First-principles data

Crystal & Space group & Case & lab value & Theory & Remark & Result \\
\hline
MnMoS4 & Cmm2 & - & - & r²SCAN+rVV10 shifted to the HSE06 gap & - & computed onset above band gap 0.81 eV; onset of direct absorption at 10 per μm 1.45 eV; direct absorption at 589 nm 22 per μm; efficiency of an ideal solar cell 0.5 μm thick by direct absorption 1.4 % \\
Y3LiCu2 & P4/mmm, tetragonal & same cell size and shape as Y3PdCu2 & - & optB88-vdW & - & density of states within about 0.2 eV of the Fermi level 0.704 states/eV per atom \\
Ge(BF4)2 & C2 & - & - & r²SCAN+rVV10 & - & highest phonon frequency 1305 cm-1; highest longitudinal phonon frequency at gamma 1305 cm-1; mean phonon frequency 431 cm-1; Debye temperature of the mean phonon frequency 827 K; widest phonon gap 124 cm-1; zero point energy 80.2 meV/atom \\
RaAg6Cl8 & R-3, rhombohedral & - & - & r²SCAN+rVV10 & - & field gradient Vzz (Ag) 6.60 ×10²¹ V/m²; field gradient's asymmetry (Ag) 0.89; field gradient Vzz (Ra) 0.73 ×10²¹ V/m²; field gradient's asymmetry (Ra) 0.00 \\
CaMgAu2Al2 & P-3m1, trigonal & - & - & r²SCAN & - & unscreened plasma energy of free electrons 5.95 eV; least unscreened plasma energy over polarisations 3.42 eV; lowest plasmon 8.34 eV; plasmonic quality −ε1/ε2 at 633 nm 0.66; sunlight absorbed by an opaque piece 34 %; daylight through a 10 nm film 35 % \\
Sc3NiSi3 & C2/m, monoclinic & - & - & r²SCAN & - & vibrational free energy (50 K) 45 meV/atom; vibrational free energy (100 K) 44 meV/atom; vibrational free energy (200 K) 33 meV/atom; vibrational free energy (298 K) 12 meV/atom; vibrational free energy (600 K) -92 meV/atom; vibrational free energy (1000 K) -288 meV/atom \\
manganese antimonate & P321, trigonal & - & saturation moment per atom 0.5444 μB (trigonal chiral layered, powder, in a saturating field, 2.4 K, pulsed-field magnetisation) & r²SCAN+U & - & magnetisation 0.18 T \\
Sr4SSe3 & R-3m, rhombohedral & - & - & r²SCAN & - & energy of formation -2.40 eV/atom \\
Ac6SbO12 & R-3, rhombohedral & - & - & r²SCAN & - & volume 17.8 Å³/atom \\
P4/mmm FePd(001) on Fm-3m SrO(100) & - & - & - & r²SCAN+rVV10 with HSE06 band edges & this method failed a lab check: a barrier's change between two metals on one substrate & electron barrier 0.948 eV; hole barrier 3.83 eV \\
A-type praseodymium sesquioxide & P-3m1, trigonal & holes & - & HSE06 & - & highest power factor over relaxation time (300 K) 29 ×10¹⁰ W/(m K² s); highest power factor over relaxation time (600 K) 59 ×10¹⁰ W/(m K² s); highest power factor over relaxation time (900 K) 71 ×10¹⁰ W/(m K² s) \\
MgFeRh4Ga2 & P4/mmm, tetragonal & - & - & r²SCAN & - & interband ε2 (3 eV) 17; interband ε2 (5 eV) 5.9 \\
Rb5K4Pt2C4I5 & C2, monoclinic & - & - & AMSET (on r²SCAN's bands) & - & mobility of electrons in the cell 11.6 cm²/(V s); mobility of holes in the cell 8.3 cm²/(V s) \\
Rb3LaDy2Te6 & C2/m, monoclinic & - & - & r²SCAN+rVV10 & 4f levels left out & energy above hull 4 meV/atom; density 5.43 g/cm³ \\
Sc3As2S & Immm & -3% biaxial strain in the (100) plane & - & PET-MAD-S 1.6 (machine-learned potential) & - & lowest optical phonon at the zone centre (negative if imaginary) 109.6 cm⁻¹ \\
Ba3P2F4 & C222, orthorhombic & - & - & the RPA on formation and cohesion (on r²SCAN's orbitals) & - & formation energy by the RPA -3.02 eV per atom; cohesive energy by the RPA 4.68 eV per atom \\
NaGdMgWO6 & P21 & - & - & r²SCAN and HSE06 & signs depend on the cell's orientation & piezoelectric strain coefficient (d34) 6.4 pC/N; piezoelectric strain coefficient (d36) 0.1 pC/N \\
RuBrF4 & P1, triclinic & - & - & r²SCAN+rVV10 & - & Curie temperature 5.8 K; mean field temperature 17 K; Curie Weiss temperature -20 K; magnon bandwidth 4.4 meV \\
K3Ca2US6 & C2/m & - & - & r²SCAN+rVV10 & - & energy above hull 0.0 meV/atom; cohesive energy 4.59 eV/atom; density 3.36 g/cm³; formation energy with spin-orbit coupling -1.958 eV/atom \\
Si(110)/TiSi(010) heterointerface with As atoms occupying Si sites & - & 1.59·10¹⁴ at./cm² & - & HSE06 & the contact is strongly strained; an idealized interface; the same calculation in r2SCAN failed its lab check & energy relative to the main interface site (in place of Si, in the interior of Si) 1.21 eV; energy relative to the main interface site (in place of Si, in the third atomic layer of Si) 0.94 eV; energy relative to the main interface site (in place of Si, in the first atomic layer of Si) 0.00 eV; energy relative to the main interface site (in place of Si, in the interior of TiSi) 0.88 eV \\
VWPt4 & P4/mmm & - & - & r²SCAN & - & resistivity times mean free path along worst axis 29.9 ×10⁻¹⁶ Ω m² \\
BiIn2TaO8 & Cmmm, orthorhombic & - & - & r²SCAN & - & r2SCAN gap without the coupling 0.66 eV \\
Li3Al2 & R-3m & - & - & r²SCAN & - & reflectance (450 nm) 58 %; reflectance (550 nm) 56 %; reflectance (633 nm) 50 %; reflectance (650 nm) 48 % \\
BaAu2Al3 & C2/m, monoclinic & - & - & r²SCAN & - & nearest neighbours (Au–Al) 2.57 Å; nearest neighbours (Ba–Au) 3.43 Å \\
Sc4PdTe & Pnma, orthorhombic & - & - & r²SCAN & - & energy of formation -0.78 eV/atom \\
alpha-MgH2 & P42/mnm & - & - & r²SCAN & - & quadrupole coupling size (H) 0.038 MHz; highest NQR line (H) 0.034 MHz \\
bilayer NbSe2Br2 & - & - & - & r²SCAN+rVV10 & this method failed a lab check: work of separation & work of separation 0.233 J/m² \\
AuSbO3 & C2/m, monoclinic & Te_{Sb}, chemical potentials set by the host's decomposition products & - & r²SCAN with HSE06 band edges & further charges may be stable; The perfect crystal gains by a distortion that a defect or a carrier set off in another calculation, so it is probably unstable at 0 K, and these numbers are for the undistorted form & formation energy with Fermi level in mid gap 1.47 eV \\
C11H12ClNO4 & P-1, triclinic & - & - & r²SCAN+rVV10 & - & energy above hull 160 meV/atom; cohesive energy 4.92 eV/atom; density 1.59 g/cm³ \\
Yb4Mg3H14 & P-62m, hexagonal & holes & - & r²SCAN+SOC & The undoped crystal's own electrons and holes change the coefficient by 10 μV/K or more up to 10¹⁹ per cm³ at 300 K, up to 10²¹ at 600 K and up to 10²¹ at 900 K, and the second set's often at heavier doping and lower temperature too. Those values, of which some even have their sign reversed, hang on the gap, and on giving electrons and holes the same relaxation time. r2SCAN usually makes a gap too narrow. HSE06 gives these bands a gap of 1.83 eV; The holes are so heavy that they may hop rather than move in bands, which the calculation assumes & highest power factor over relaxation time (300 K) 1.9 ×10¹⁰ W/(m K² s) \\
Pb3STeSe & Cmcm, orthorhombic & - & - & PBEsol & doubtful: the gap is so narrow that the bands may be crossed or inverted & computed band gap 0.11 eV \\
CaCe(BO3)2 & R-3, rhombohedral & - & - & r²SCAN shifted to the HSE06 gap & - & onset of direct absorption at 1 per μm 3.67 eV; computed onset above band gap 0.02 eV; onset of direct absorption at 10 per μm 3.97 eV; direct absorption at 589 nm 0.00 per μm; efficiency of an ideal solar cell 0.5 μm thick by direct absorption 0.7 % \\